| Compound | Symmetry | System | measured | Functional | Remark | Result |
|---|---|---|---|---|---|---|
| TiIn2 | Cmmm | (010) slab, film thickness 13.1 Å | - | HSEsol+SOC | - | theoretical electronic band gap 0.00 eV |
| V6RuPd | Pm-3 | - | - | PBEsol+DMFT | - | max. long-lived d moment (PM state) 0.206 Bohr magnetons; largest instantaneous d-shell moment m_inst 1.904 Bohr magnetons; ratio of the quasiparticle effective mass to the band mass 1.293 |
| ZnGa2GeN4 | I-42m | - | - | DFT (r2SCAN) | - | formation energy from the elements -0.49 eV per atom |
| GaO glass (atomic ratio Ga:O = 40:60) | - | holes trapped by the film itself | - | hybrid DFT (HSE06) | this method missed its lab check; a learned potential made the glass | standard deviation of the vertical +1 → 0 trap level above the valence band edge, taken over sites 0.26 eV |
| MnPa6Cl15 | Fmm2 | - | - | r2SCAN+U+rVV10 | - | 3d orbital population per Mn atom (occupied states) 5.7; centroid of the occupied Mn 3d PDOS (E_VBM = 0) -2.18 eV; 6d orbital population per Pa atom (occupied states) 2.2; centroid of the occupied Pa 6d PDOS (E_VBM = 0) -4.03 eV; 5f orbital population per Pa atom (occupied states) 1.8; centroid of the occupied Pa 5f PDOS (E_VBM = 0) -1.35 eV |
| SrSnSe2 | P21/c | - | - | r2SCAN with spin–orbit coupling | - | r2SCAN band gap with spin-orbit coupling 1.25 eV |
| TiNbAu | P4/nmm | - | - | SevenNet-0 (machine-learned potential) | without LO-TO splitting | highest optical phonon frequency at Γ 212 1/cm |
| Na2Li2Cd2Se3S | C2 | - | - | DFT (r2SCAN) | - | V/N 23.6 Å³/atom |
| NiSi0.5Ge0.5(010)/Si0.5Ge0.5(001) contact with Pd_Ni at the interface | - | at a coverage of 1.62 × 10¹⁴ atoms cm⁻² | - | DFT (r2SCAN) | an idealized interface; this method failed its lab check | energy of segregation to the interface from within NiSi0.5Ge0.5 -0.26 eV; ΔSBH for electrons (doped − undoped) -0.02 eV |
| AlBAsSb | R3m | pressure: 4 GPa | - | DFT-PBEsol | - | V/N 18.1 Å³/atom |
| CoMnO3(OH) | Pm | - | - | r2SCAN+rVV10 | - | density ρ 5.44 g/cc; decomposition energy ΔE_d (compound minus competing phases) 23 meV per atom; cohesive energy E_c 4.77 eV per atom |
| CaUTaO6 | P-31c | - | - | r2SCAN+U | - | energy above hull (E_hull) 65 meV per atom; density ρ 7.15 g/cc |
| GaSnON | Pca21 | - | - | r2SCAN+rVV10 | - | rms displacement of O along the a axis at 298 K 0.091 Å; rms displacement of O along the b axis at 298 K 0.100 Å; u_rms of O along c at 298 K 0.090 Å; rms displacement of N along the a axis at 298 K 0.074 Å; rms displacement of N along the b axis at 298 K 0.086 Å; u_rms of N along c at 298 K 0.071 Å |
| Rb2SbB3O8 | P21/c | - | - | r2SCANh | - | net magnetization 0.00 Bohr magnetons per atom |
| SbTe2 | C2/m | - | - | r2SCAN+D4 | - | shear modulus G 9 GPa; Young's modulus 23 GPa |
| ZnAu2O4 | I41/amd | - | - | DFT (r2SCAN) | - | average second-order on-site IFC of Zn atoms 159 N/m; average second-order on-site IFC of Au atoms 485 N/m; average second-order on-site IFC of O atoms 242 N/m |
| YSc2InO | P4/mmm | - | - | DFT (r2SCAN) | - | density of electronic states at ε_F 0.72 per eV per atom |
| Bi3InS6 | Cm | Sb substituting for Bi (site 3 of 3), 1 in 9 | - | rVV10 | - | theoretical largest energy gap near the Fermi level 0.639 eV; theoretical energy gap between occupied and unoccupied states 0.639 eV |
| Pb4SnSe3Te2 | R3m | +1.5% biaxial (11-20) strain at constant perpendicular cell length | - | DFT-PBEsol | - | strain-induced change in total energy 4.662 meV per atom; average in-plane normal stress (+ tensile, − compressive) 1.637 GPa |
| double perovskite NaLa2RuO6 | - | - | - | hybrid DFT (HSE06) | - | theoretical electronic band gap 2.73 eV |
| SrGa2S4 | Cccm | - | - | DFT (r2SCAN) | - | vibrational frequency with the highest IR intensity 282 1/cm; integrated IR intensity (strongest peak) 751 km/mol; summed IR intensity ΣI_IR 2169 km/mol; max. polar LO freq. 387 1/cm |
| Rb2MnFeH6 | P-3m1 | - | - | DFT (r2SCAN) | - | site-projected magnetic moment of Mn 3.65 Bohr magnetons; site-projected magnetic moment of Fe 0.43 Bohr magnetons |
| Nb5Pt4Au | P4/mmm | - | - | DFT (r2SCAN) | metallic, and in good metals electrons carry most of the heat | ratio of bulk to shear moduli (K/G) 2.12; longitudinal sound velocity 5.12 km s⁻¹; shear wave velocity 2.76 km s⁻¹; average speed of sound 3.08 km s⁻¹; θ_D 361 K; minimum lattice thermal conductivity 0.92 W/m-K |
| FeIr2Zn | P4/mmm | ε_biax = +1% in the (001) plane | - | MVS | - | net magnetization 0.02 Bohr magnetons per atom |
| GaCr4S8 | F-43m | - | - | DFT (r2SCAN) | - | 4s orbital population per Ga atom (occupied states) 1.0; normalized first moment of the occupied Ga 4s projected density of states about E_F -8.41 eV; 4p orbital population per Ga atom (occupied states) 1.6; 3d orbital population per Cr atom (occupied states) 4.7; normalized first moment of the occupied Cr 3d projected density of states about E_F -2.29 eV; 3p orbital population per S atom (occupied states) 4.6 |
| Mg4CuAu | I422 | - | - | DFT (r2SCAN) | - | V/N 18.9 Å³/atom |
| Ca8Ni | Fm-3m | - | - | r2SCAN, with independent particles | - | thin-film extinction coefficient (k) at λ = 193 nm 1.18; optical constant n of the film at a wavelength of 193 nm 0.74 |
| Ba2CeAg5S6 | C2/m | - | - | DFT (r2SCAN) | - | centroid of the occupied Ce 4f PDOS (E_VBM = 0) -0.28 eV; 3p orbital population per S atom (occupied states) 5.0; centroid of the occupied S 3p PDOS (E_VBM = 0) -3.45 eV |
| NiRh4CuGa2 | P4/mmm | - | - | DFT (r2SCAN) | - | spectral width of the hyperbolic regime 0.00 eV; mean ε2 over 800–2500 nm (interband only, no Drude term) 36 |
| SrPtCu | P-6m2 | - | - | vdW-DF-C09 | - | wavenumber of the lowest-lying optical phonon at the Brillouin zone centre (negative if imaginary) 105.9 1/cm |
| BaNiSn3 | I4mm | - | a = 4.82 Å (single crystal, single-crystal X-ray diffraction) | DFT (r2SCAN) | - | density ρ 7.156 g/cc; mean distance to the closest neighbouring atom 2.767 Å; unit-cell parameter a 4.830 Å; unit-cell parameter c 10.98 Å; mean distance d_avg of the 17 nearest atoms from the Ba site 3.669 Å |
| Ba2LaTaO6 | R-3 | - | - | DFT (r2SCAN) | - | wavenumber of the lowest-lying optical phonon at the Brillouin zone centre (negative if imaginary) 32.31 1/cm |